First-principles data

formula & space group & case & functional & remark & highest Γ-point phonon frequency [cm-1] & experimental value \\
\hline
tetragonal ordered ZnS₀.₅Se₀.₅ & P4̄m2 & +4.5% biaxial strain in the (001) plane & DFT (PBEsol) & without LO-TO splitting & 272 & - \\
fluorite-type LuH2 & Fm-3m & +0.75% biaxial strain in the (001) plane & DFT (r2SCAN) & without LO-TO splitting & 1216 & unstrained LuH2 (Fm-3m): highest zone-centre phonon 1200 cm⁻¹ (powder, Raman spectroscopy) \\